{"compound": "C15H15NO2", "space_group": "P-1", "method": "HSE06", "computed E_g [eV]": 2.35}
{"compound": "Sn8Ge7WF48", "space_group": "Fmmm", "method": "r²SCAN0", "computed E_g [eV]": 3.52}
{"compound": "Al5N3PAs", "space_group": "R3m", "method": "PBEsol", "computed E_g [eV]": 0.00}
{"compound": "sillenite Bi12GeO20", "method": "HSE06", "computed E_g [eV]": 3.62, "experimental value": "band gap 3.25 eV (optical)"}
{"compound": "YCeO2I2", "space_group": "P4mm", "method": "HSE06", "computed E_g [eV]": 3.53}
{"compound": "AgNiSn", "space_group": "P4/nmm", "method": "HSE06", "computed E_g [eV]": 0.00}
{"compound": "HfRuPtAl intermetallic", "space_group": "I-4m2", "method": "r²SCAN", "computed E_g [eV]": 0.00}
{"compound": "Rb3AlSe3", "space_group": "C2/m", "method": "HSE06", "computed E_g [eV]": 3.26}
{"compound": "CaAuGaAl", "space_group": "Amm2", "method": "r²SCAN", "computed E_g [eV]": 0.00}
{"compound": "ScIr2Ga4", "space_group": "R-3m", "system": "(0001) surface, 13.8 Å film", "method": "r²SCAN", "computed E_g [eV]": 0.00}
{"compound": "PuBr4 (plutonium(IV) bromide)", "space_group": "C2/c", "method": "HSE06", "computed E_g [eV]": 1.55}
{"compound": "NaO (disodium peroxide)", "space_group": "C2/m", "method": "HISS", "computed E_g [eV]": 5.05}
{"compound": "Cu2GeTe2Se", "space_group": "Cmc21", "method": "r²SCAN", "computed E_g [eV]": 0.00}
{"compound": "CaAlF5 (calcium pentafluoroaluminate)", "space_group": "Cmcm", "method": "r²SCAN", "computed E_g [eV]": 7.26}
{"compound": "yttrium platinum silicide Y2Pt6Si", "space_group": "C2/m", "system": "(001) slab, 11.7-Å-thick slab", "method": "r²SCAN", "computed E_g [eV]": 0.00}
{"compound": "cesium potassium lithium selenide CsKLi2Se2", "space_group": "P4mm", "method": "HSE06", "computed E_g [eV]": 3.20}